First-principles data

| crystal | symmetry | system | experiment | functional | remark | result |
|---|---|---|---|---|---|---|
| orthorhombic LuBF₆ | Pca2₁ | - | - | r²SCAN | - | total magnetic moment per atom 0.0 μ_B/atom |
| rhombohedral LuSmP₂ | R3̄m | - | - | r²SCAN | - | incompressibility 90 GPa |
| CdRh2SnSe4 | P2/m | no spin | - | r²SCAN | - | modulus of rigidity (G) 28 GPa; E 76 GPa |
| zinc-blende CdS | F-43m | +1.2% biaxial strain in the (001) plane | unstrained CdS (F-43m): volume = 24.81 Å³/atom (diffraction) | GGA-PBEsol | - | average volume per atom 25 A^3/atom |
| BaIr2Al9 | P6/mmm | - | - | r²SCAN | - | E_form -0.6 eV/atom |
| delafossite CuBO₂ | - | - | - | HSE | - | average volume per atom 7 A^3/atom |
| zircon-type VLuO₄ | I4₁/amd | - | volume = 12.80 Å³/atom (298 K, diffraction) | r²SCAN | - | average volume per atom 13 A^3/atom |
| tetragonal In₂MgTe₄ | P4̄2m | - | - | r2SCAN+rVV10, averaged at 300 K | - | direction-averaged hole mass 0.77 m_0 |
| cubic perovskite CaCsF₃ | - | - | - | r²SCAN | - | density 4.15 g cm⁻³; decomposition energy (negative if stable) -22 meV/atom; atomization energy per atom 4.82 eV/atom |
| crystal of SnS grown at anion share 1 and a temperature of 700 °C, with sodium doping of 10^18.8 per cm³ | - | - | - | VASP (PBEsol with hybrid band edges) | - | log10 of the hole concentration in cm⁻³ 19.88; log₁₀ of the charge carried by compensating defects in e per cm³ 14.68; log10 of the solubility limit in cm⁻³ 20.55; supersaturation expressed as a chemical potential difference -0.539 eV |
| monoclinic VCrCd₂O₆ | P2₁/c | - | - | r²SCAN | - | total magnetic moment per atom 0.0 μ_B/atom |
| K2NiF6 | Fm-3m | - | - | GGA-PBE | - | average volume per atom 16 A^3/atom |
| hexagonal Ga₂Rh₃Th | P6/mmm | - | - | r2SCAN+rVV10 | - | average volume per atom 17 A^3/atom |
| Rb2GeF6 | P-3m1 | - | volume = 15.61 Å³/atom (diffraction) | r²SCAN | - | average volume per atom 16 A^3/atom |
| tetragonal ZrHfGe₂S₂ | P4mm | bromine on the sulfur site (Br_{S}) (next to 4 Hf and 1 Zr), substitution level 1/8 | - | PET-OMat-S (machine-learned potential) | - | substitution energy 1.5 eV |
| K2CaSnTe4 | I-42m | start: r²SCAN | - | GW (G₀W₀@r2SCAN) | - | calculated band-gap energy 2.3 eV |
| cubic Cr₂Cs₂O₅ | I2₁3 | - | - | r2SCAN+U | - | total magnetic moment per atom 0.0 μ_B/atom |
| trigonal Mg₂SrN₂ | P3̄m1 | under uniaxial strain of +1.6% in the [112̄0] direction, other dimensions fixed | - | HSE06@PBE | - | calculated band-gap energy 2.9 eV |
| α-GeTe | R3m | -3% biaxial strain in the (0001) plane, other dimensions held | - | GGA-PBE | - | min. optical phonon freq. at Γ (imag. as negative) 104.1 cm-1 |
| tetragonal Co₄YP₃ | P4/mmm | - | - | r²SCAN | the magnetic order is undecided | site magnetic moment (max.) 0.44 μ_B; magnetic polarization J 0.00 T; magnitude of the spin polarisation P at the Fermi energy 0.0 %; energy advantage of parallel spin alignment over the best alternative arrangement -2 meV per magnetic atom |
| Ca2PI | R-3m | - | - | r²SCAN | - | calculated band-gap energy 1.9 eV |
| monoclinic NbNiO₂F₂ | C2/c | - | - | r²SCAN | - | largest local magnetic moment (spin contribution) 1.080 μ_B |
| orthorhombic CuSe₃Br | Pmna | - | - | HSE | - | calculated smallest direct band-gap energy E_g,dir 1.97 eV |
| antifluorite Be₂C | - | under biaxial strain of +0.8% in the (001) plane | unstrained Be2C (Fm-3m): Poisson's ratio = 0.1; unstrained Be2C (cubic, Fm-3m): Young's modulus = 350 GPa (293 K) | GGA-PBEsol | - | G_VRH 229.8 GPa; VRH Young's modulus 495.8 GPa; strain energy 1.150 meV/atom; average in-plane normal stress (+ tensile, − compressive) 4.649 GPa; Poisson's ratio from the Hill-averaged bulk and shear moduli 0.079 |
| orthorhombic ZrLaPN₄ | Cmcm | - | - | r2SCAN+rVV10 | - | density 5.89 g cm⁻³; atomization energy per atom 6.22 eV/atom |
| rhombohedral Pt₉Gd | R3̄m | - | - | GGA-PBE | - | modulus of rigidity (G) 46 GPa; E 127 GPa |
| cuprite Cu₂O | - | - | density = 6 g/cm³ (cubic, 298 K) | optB86b-vdW | - | density 6.10 g cm⁻³ |
| cubic HgGd | Pm3̄m | - | - | r²SCAN | - | density 11.44 g cm⁻³; atomization energy per atom 2.79 eV/atom; DOS at the Fermi level 0.67 per eV per atom |
| NbH3 | Pm-3n | - | - | a learned potential, harmonic, on a structure that the potential relaxed and DFT didn't | - | lowest Γ-point optical phonon frequency from a machine-learned potential (negative if imaginary) 193 cm-1; maximum phonon frequency at Γ from a machine-learned interatomic potential (no NAC) 1378 cm-1; minimum phonon frequency over cell-doubling q-points with a machine-learned interatomic potential (negative values denote imaginary frequencies) -143 cm-1; most negative phonon frequency (MLIP, 0 if no imaginary modes) -143 cm-1; highest phonon wavenumber calculated with a machine-learning force field 1378 cm-1 |
| tetragonal Al₂Mn₈WV₃Si₂ | P4/mmm | - | - | GGA-PBEsol | - | E_form -0.4 eV/atom |
| K2MoF6 | C2/m | - | - | r2SCAN+U | - | average volume per atom 19 A^3/atom |
| CmWO3N | P-1 | - | - | r2SCAN+rVV10 | - | density 10.44 g cm⁻³; decomposition energy (negative if stable) 25 meV/atom; atomization energy per atom 6.80 eV/atom |